Simulation summary

DFT-PBEsol predicts that fcc Ca (Fm3̄m, cubic) has a lattice constant a of 5.455 Å, a density of 1.640 g/cm³, a mean distance to the nearest neighbour of 3.857 Å and a mean distance from Ca to its 12 nearest neighbours of 3.857 Å. In experiments on Ca (Fm-3m), a = 5.582 Å (face-centered cubic, 298 K) and the density is 1.54 g/cm³ (cubic).

DFT-r2SCAN gives Pb2SnSe3 (I4/mmm) a lattice constant a of 4.335 Å, a lattice constant c of 18.39 Å, a density of 7.402 g/cm³ and a mean distance to the nearest neighbour of 3.034 Å.

DFT-PBEsol predicts that monoclinic CMgN₂ (C2/m, monoclinic) has a lattice constant a of 5.639 Å, a lattice constant b of 3.254 Å, a lattice constant c of 5.084 Å, a density of 2.468 g/cm³, a mean distance to the nearest neighbour of 1.471 Å and a mean distance from Mg to its 6 nearest neighbours of 2.192 Å.

DFT-PBEsol gives alpha-GeTe (R3m) a lattice constant a of 4.162 Å, a lattice constant c of 10.47 Å, a density of 6.351 g/cm³, a mean distance to the nearest neighbour of 2.833 Å, a shortest distance from Ge to its first shell of neighbours of 2.833 Å and a longest distance from Ge to its first shell of neighbours of 3.119 Å. When GeTe (R3m) is measured, a = 4.17, c = 10.66 Å (rhombohedral) and the density is 6.2 g/cm³ (rhombohedral, low-temperature, experimental density).

DFT-PBEsol gives hexagonal N₃NbTa₂ (P6̄, hexagonal) a lattice constant a of 5.185 Å, a lattice constant c of 2.896 Å, a density of 12.24 g/cm³ and a mean distance to the nearest neighbour of 2.073 Å.

DFT-r2SCAN gives rhombohedral ordered AlP₀.₂₅As₀.₇₅ (R3m, rhombohedral) a lattice constant a of 3.977 Å, a lattice constant c of 38.98 Å, a density of 3.393 g/cm³ and a mean distance to the nearest neighbour of 2.422 Å.

DFT-r2SCAN gives GeSiC2 (R3m) a lattice constant a of 3.153 Å, a lattice constant c of 16.17 Å, a density of 4.463 g/cm³ and a mean distance to the nearest neighbour of 1.774 Å.

DFT-PBEsol predicts that rock-salt ZrC (Fm-3m) (at 4 GPa) has a lattice constant a of 4.646 Å, a density of 6.836 g/cm³, a mean distance to the nearest neighbour of 2.323 Å, a shortest distance from C to its first shell of neighbours of 2.323 Å, a longest distance from C to its first shell of neighbours of 2.323 Å and a change in volume of -1.624 %. In the lab, ZrC (NaCl type, Fm-3m) at ambient pressure shows a = 4.689 Å. In the lab, ZrC (fcc, Fm-3m) at ambient pressure shows a density of 6.7 g/cm³.

DFT-PBEsol predicts that delafossite AgInO₂ (R3̄m, rhombohedral) has a lattice constant a of 3.275 Å, a lattice constant c of 18.83 Å, a density of 7.255 g/cm³, a mean distance to the nearest neighbour of 2.093 Å, a shortest distance from O to its first shell of neighbours of 2.066 Å and a longest distance from O to its first shell of neighbours of 2.174 Å. As measured, it has a = 3.276, c = 18.875 Å (3-layer polytype, powder X-ray diffraction).

DFT-r2SCAN gives trigonal C₂HfSi (P3m1, trigonal) a lattice constant a of 3.365 Å, a lattice constant c of 5.339 Å, a density of 7.314 g/cm³ and a mean distance to the nearest neighbour of 1.946 Å.

DFT-PBEsol gives AsGa a lattice constant a of 5.661 Å, a density of 5.296 g/cm³, a mean distance to the nearest neighbour of 2.451 Å, a shortest distance from As to its first shell of neighbours of 2.451 Å and a longest distance from As to its first shell of neighbours of 2.451 Å. Experimentally, it has a = 5.65 Å (300 K) and a density of 5.318 g/cm³ (cubic, 300 K).

DFT-PBEsol gives cubic AsB (F4̄3m, cubic) (under 4 GPa pressure) a lattice constant a of 4.726 Å, a density of 5.395 g/cm³, a mean distance to the nearest neighbour of 2.046 Å, a shortest distance from As to its first shell of neighbours of 2.046 Å, a longest distance from As to its first shell of neighbours of 2.046 Å and a change in volume of -2.667 %. Experimentally, AsB (F-43m) at ambient pressure has a density of 5.22 g/cm³. Experimentally, AsB (zincblende, F-43m) at ambient pressure has a = 4.772 Å.

DFT-PBEsol predicts that rutile O₂Os (under biaxial strain of -3% in the (110) plane) has a lattice constant a of 4.426 Å, a lattice constant c of 3.085 Å, a density of 12.23 g/cm³, a mean distance to the nearest neighbour of 1.916 Å, a shortest distance from Os to its first shell of neighbours of 1.884 Å and a longest distance from Os to its first shell of neighbours of 1.984 Å. Experimentally, unstrained O2Os (tetragonal, P42/mnm) has a = 4.51, c = 3.19 Å and a density of 11.4 g/cm³ (298 K).

DFT-r2SCAN gives trigonal CGe₆Sn (P3m1, trigonal) a lattice constant a of 3.896 Å, a lattice constant c of 12.85 Å, a density of 5.569 g/cm³, a mean distance to the nearest neighbour of 2.301 Å, a shortest distance from Ge to its first shell of neighbours of 1.999 Å and a longest distance from Ge to its first shell of neighbours of 2.666 Å.

DFT-PBEsol predicts that CrB-type CaSi (Cmcm) (+0.8% biaxial strain in the (001) plane) has a lattice constant a of 4.510 Å, a lattice constant b of 10.74 Å, a lattice constant c of 3.850 Å, a density of 2.428 g/cm³, a mean distance to the nearest neighbour of 2.745 Å and a shortest distance from Ca to its first shell of neighbours of 3.059 Å. Experiment gives CaSi (Cmcm) a = 4.59, b = 10.795, c = 3.91 Å (diffraction, on the paper's own axes). Experiment gives unstrained CaSi (orthorhombic, Cmcm) a density of 2.39 g/cm³ (298 K).

DFT-PBEsol predicts that palladinite (OPd) has a lattice constant a of 3.035 Å, a lattice constant c of 5.335 Å, a density of 8.271 g/cm³, a mean distance to the nearest neighbour of 2.021 Å, a shortest distance from O to its first shell of neighbours of 2.021 Å and a longest distance from O to its first shell of neighbours of 2.021 Å. As measured, OPd (P42/mmc) has a = 3.047, c = 5.343 Å (tetragonal, 293 K) and a density of 8.3 g/cm³ (tetragonal, 298 K).